DFT results

According to DFT-r2SCAN, orthorhombic NaAuSe in Cmcm has a computed band gap of 2.1 eV.
At the PET-MAD-S 1.6 (machine-learned potential) level, tetragonal BeHgS2 in P-4m2 shows a softest optical mode frequency at q = 0 (negative if unstable) of 64.39 cm^-1.
At the DFT-PBEsol level, cubic CaF2 (+1% uniaxial strain parallel to [001]) (remark: without LO-TO splitting) shows a maximum zone-center phonon frequency (no LO-TO splitting) of 321 cm^-1. Measurements on unstrained CaF2 (fluorite, Fm-3m) find a highest zone-centre phonon of 323 cm⁻¹ (single crystal, 300 K, Raman spectroscopy).
At the DFT (LDA) level, a sheet of HfS2 (two layers, turned 180°, S over Hf) shows an interlayer binding energy E_b of the two sheets of 0.170 J/m².
At the DFT-PBE level, cubic Li2PtGa in F-43m shows a density of 8.28 g/cc, a decomposition energy ΔE_d (compound minus competing phases) of -124 meV per atom, a crystal binding energy relative to isolated atoms of 3.50 eV per atom and a Fermi-level density of states of 0.35 per eV per atom.
According to PBE+D3, triclinic P2O2F4 in P-1 has a formation energy from the elements of -2.2 eV per atom.
According to DFT-PBEsol, trigonal AlIrAgCu in P3m1 (fixed RuIrAgCu cell) has a phonon-limited in-plane resistivity ρ_ab at 300 K of 12.80 micro-ohm cm, a c-axis resistivity due to electron-phonon scattering at 300 K of 12.96 micro-ohm cm, an electron-phonon mass enhancement parameter λ of 0.407 and a conduction-electron mean free path at 300 K of 8.700 nm.
According to DFT-r2SCAN, RbOH in Cmc21 has an atomic volume of 16 A^3/atom.
At the DFT-r2SCAN level, cubic FeCoRhGe in F-43m shows a computed band gap of 0.0 eV.
According to DFT-r2SCAN, tetragonal TmIrH2 in P4/mmm has a formation energy from the elements of -0.6 eV per atom.
According to DFT-PBEsol, hexagonal ordered Si0.5Sn0.5 in P-6m2 has an arithmetic mean of the Voigt and Reuss shear moduli of 37.14 GPa, a VRH Young's modulus of 92.80 GPa, a stiffness matrix element C11 of 119.8 GPa, a stiffness matrix element C12 of 37.73 GPa, a stiffness matrix element C13 of 25.24 GPa and a stiffness matrix element C33 of 138.9 GPa.
At the DFT-r2SCAN level, triclinic Cs2(O2)(OH)·H2O in P1 shows a density of 3.64 g/cc, a decomposition energy ΔE_d (compound minus competing phases) of 36 meV per atom and a crystal binding energy relative to isolated atoms of 3.34 eV per atom.
According to r2SCAN+rVV10, BiCdSe2Br in Pnma has a net magnetization of 0.0 Bohr magnetons per atom.
According to DFT-r2SCAN, tetragonal TaMo3 in P4/mmm has a phonon-limited in-plane resistivity ρ_ab at 300 K of 4.577 micro-ohm cm, a c-axis resistivity due to electron-phonon scattering at 300 K of 4.527 micro-ohm cm, an electron-phonon mass enhancement parameter λ of 0.249 and a conduction-electron mean free path at 300 K of 18.95 nm.
According to MS2, ScInN2 in P3m1 (remark: doubtful) has a directional harmonic mean hole mass ⟨1/m_h*⟩⁻¹ of 0.527 m_e.
According to DFT-HSE06, rhombohedral TlYTe2 in R-3m has a computed minimum direct band gap of 2.03 eV, a density of 6.52 g/cc and a decomposition energy ΔE_d (compound minus competing phases) of -62 meV per atom. When it is measured, the density is 6.49 g/cm³ (α-NaFeO2 type, X-ray density).
At the DFT-r2SCAN level, kappa-Hf9Mo4Ge shows a formation energy from the elements of -0.2 eV per atom.
According to DFT-r2SCAN, hcp Os (under 3 GPa pressure) has a bulk resistivity at room temperature of 7 micro-ohm cm. In the lab, Os (P63/mmc) at ambient pressure shows a resistivity of 8.1 μΩ cm (polycrystal, 273 K, handbook value).
According to MACE-MPA-0 (machine-learned potential), tetragonal RuCuTi2 in P4/mmm (fixed RuCuAl2 cell) has a softest optical mode frequency at q = 0 (negative if unstable) of 156.0 cm^-1.
According to DFT-r2SCAN, BaCu2Ge2 in I4/mmm has an atomic volume of 20 A^3/atom.
At the DFT-PBEsol level, tetragonal ScTaO4 in I-4m2 shows a static ε_r of 30.
According to VASP (PBEsol with hybrid band edges), Si with 25% Ge, doped with 10^16.7 cm⁻³ Al and 10^17 cm⁻³ C, grown at 600 °C with 10^−1 bar of hydrogen, annealed at 300 °C (remark: in holes, at the solubility limit) has a base-10 logarithm of the doping limit per cm³ of 17.85.
According to r2SCAN+rVV10, Cs2O in Pnnm has a density of 5.00 g/cc and a crystal binding energy relative to isolated atoms of 2.61 eV per atom. In experiments on Cs2O (R-3m), the density is 4.65 g/cm³ and the cohesive energy is 179 kcal/mol (298 K).
At the PBEsol with the coupling to phonons level, tetragonal Zr4CuGe in I422 shows a Sommerfeld coefficient of 27.73 mJ/(mol K²).